Formula & Space group & System & measured & Functional & Remark & Result \\
\hline
C₆H₁₀O₅ & P2₁, monoclinic & - & - & r2SCAN+SOC & - & hole-band spin splitting 0.00 meV; spin splitting of the conduction band 0.00 meV \\
Ti₃NiIr₂Ga₂Al & Amm2, orthorhombic & - & - & r2SCAN & metallic, and in good metals electrons carry most of the heat & ratio of bulk modulus to shear modulus 1.95; P-wave velocity V_P 5.75 km/s; v_t 3.17 km/s; Debye sound velocity v_D 3.54 km/s; Debye temperature θ_D 431 K; minimum lattice thermal conductivity 1.1 W/(m K) \\
CoSO₄ & Cmcm, orthorhombic & 300 K & - & r2SCAN+U & - & grain-interior phonon thermal conductivity parallel to a at 100 nm grain size 6.5 W/(m K); intragrain lattice thermal conductivity along b for a grain size of 100 nm 3.9 W/(m K); lattice thermal conductivity along the c axis within a single 100 nm grain 4.4 W/(m K) \\
MnAu₅Zn₄ & P4/mmm, tetragonal & - & - & r2SCAN & - & Fermi-level density of states 0.28 per eV per atom \\
(110) TaAu₁₂ surface & Im3̄, cubic & - & - & RPBE & - & E_ads of CO (RPBE) -0.77 eV \\
FeGa7(BAs4O16)(AsO4)5 & P1 & - & - & r2SCAN+U & - & formation energy from the elements -1.73 eV atom⁻¹ \\
Mn₂AlB₂ MAB phase & - & under biaxial strain of +1.2% in the (001) plane & unstrained Mn2AlB2 (Cmmm): ordered moment 0.71 μB (for Mn, 1.6 K, neutron powder diffraction) & PBEsol & - & density of electronic states g(E) within roughly 0.2 eV on either side of the Fermi level 0.546 states/eV per atom; spin polarization ratio near the Fermi energy 17.67 %; highest spin moment of any atom 0.400 μB; E(ε) − E(0) 4.326 meV atom⁻¹; mean in-plane stress σ_∥ (positive = tensile) 6.349 GPa \\
Sr₂AgSb & R3̄m, rhombohedral & - & - & PET-OMat-S (machine-learned potential) & - & lowest optical-branch frequency at the BZ center (negative for an imaginary mode) 63.68 cm^-1 \\
Nb₃Mo₃Ge₂ & R32, rhombohedral & - & - & r2SCAN & - & magnetic moment 0.00 μ_B/atom \\
Co₂MnTe₆ & C2/m, monoclinic & - & - & r2SCAN+rVV10 & - & principal component of the electric field gradient at the cobalt site 1.11 ×10²¹ V/m²; Co quadrupolar asymmetry parameter η_Q 0.62; magnitude of e²qQ/h at the Co site 11.3 MHz; highest ν_NQR(Co) 2.32 MHz; principal component of the electric field gradient at the manganese site 1.06 ×10²¹ V/m²; Mn quadrupolar asymmetry parameter η_Q 0.75 \\
LiNO₃ & R3̄c, rhombohedral & - & a = 4.692, c = 15.22 Å & optB86b-vdW & - & lattice parameter along the a axis 4.700 angstrom; lattice parameter c 14.975 angstrom \\
MgSnF₆ & P312, trigonal & - & - & r2SCAN shifted to the HSE06 gap & - & refractive index for 589 nm light polarised normal to the c axis 1.44; refractive index n in the crystallographic c direction at λ = 589 nm 1.45 \\
Mg₂InNbO₆ & R3, rhombohedral & - & - & r2SCAN & - & 1D RMS atomic displacement (O, 0 K) 5.4 pm; 1D RMS atomic displacement (O, 300 K) 7.4 pm; 1D RMS atomic displacement (Mg, 0 K) 5.0 pm; 1D RMS atomic displacement (Mg, 300 K) 7.3 pm; 1D RMS atomic displacement (Nb, 0 K) 3.1 pm; 1D RMS atomic displacement (Nb, 300 K) 5.7 pm \\
BaSi₇P₁₀ & P1, triclinic & native Ba interstitial (Baᵢ), at the allowed chemical potentials that minimize its formation energy & - & r2SCAN with HSE06 band edges & further charges may be stable & formation energy at the VBM for charge state +2 2.31 eV; formation energy at the VBM for charge state +1 3.57 eV; formation energy at the VBM for charge state 0 4.93 eV \\
I4₁/amd TiO₂(112)/Fm3̄m BaSe(100) junction & - & - & - & r2SCAN+rVV10 & - & W_sep 0.376 J/m2; minimum interfacial distance 2.79 angstrom; interface dipole Δ 0.697 eV \\
Zr₂Rh & I4/mmm, tetragonal & - & Zr2Rh (I4/mcm): band gap 0 eV (a metal, no gap) & r2SCAN & - & calculated electronic band gap 0.00 eV \\
BaNbS₃ & P6₃/mmc, hexagonal & - & - & r2SCAN & - & Fermi-level density of states 0.27 per eV per atom \\
AgS₂IO₈ & C2/m, monoclinic & - & - & r2SCAN+rVV10 shifted to the HSE06 gap & - & energy at which direct absorption first reaches 1 per micrometre 3.36 eV; calculated absorption threshold measured from the band-gap energy 0.27 eV; energy at which direct absorption first reaches 10 per micrometre 4.13 eV; α_direct at λ = 589 nm 0.00 per μm; maximum theoretical PV efficiency for a 0.5-micrometer-thick absorber (direct absorption only) 1.3 % \\
V₄WRu & P4/mmm, tetragonal & - & - & SCAN & - & density of electronic states g(E) within roughly 0.2 eV on either side of the Fermi level 0.559 states/eV per atom \\
BaSr₂(PO₄)₂ & R3̄m, rhombohedral & - & - & r2SCAN & - & frequency of the highest polar LO mode 1108 cm^-1 \\
Ba2DyNpO6 & C2/m & - & - & r2SCAN & - & total magnetic moment without the 4f contribution 0.00 μB per formula unit \\
FePt₆Al & P4/mmm, tetragonal & - & - & r2SCAN & - & minimum iron–platinum bond distance d_min 2.75 angstrom; minimum platinum–aluminum bond distance d_min 2.75 angstrom; Pt–Pt nearest-neighbor distance 2.75 angstrom \\
CaMg₃ & P6₃/mmc, hexagonal & - & - & r2SCAN & - & calculated electronic band gap 0.00 eV \\
interface of ZnSSe (Se content 87.5%) with ZnSeTe (Te content 12.5%), strained to ZnSe₀.₈₇₅Te₀.₁₂₅ (001) & - & - & - & HSE06+SOC & - & CBO (ZnSe₀.₈₇₅Te₀.₁₂₅ relative to ZnS₀.₁₂₅Se₀.₈₇₅) 0.008 eV; VBO (ZnS₀.₁₂₅Se₀.₈₇₅ relative to ZnSe₀.₈₇₅Te₀.₁₂₅) -0.235 eV; calculated E_g(ZnS₀.₁₂₅Se₀.₈₇₅) 2.300 eV; calculated E_g(ZnSe₀.₈₇₅Te₀.₁₂₅) 2.073 eV \\